9R perovskite BaSiO3, ε_biax = +1.2% in the (11-20) plane | HSE12+SOC | calculated VBM–CBM gap 5.70 eV
Na3BiO4 (P2/c) | r2SCAN+rVV10 | calculated VBM–CBM gap 1.66 eV; vs experiment: band gap 2.61 eV (monoclinic, powder)
RbMnI2Cl (P4/mmm) | HSE06 hybrid DFT | calculated VBM–CBM gap 3.31 eV
Zr5CoPt2 (Pbam) | r2SCAN meta-GGA | calculated VBM–CBM gap 0.00 eV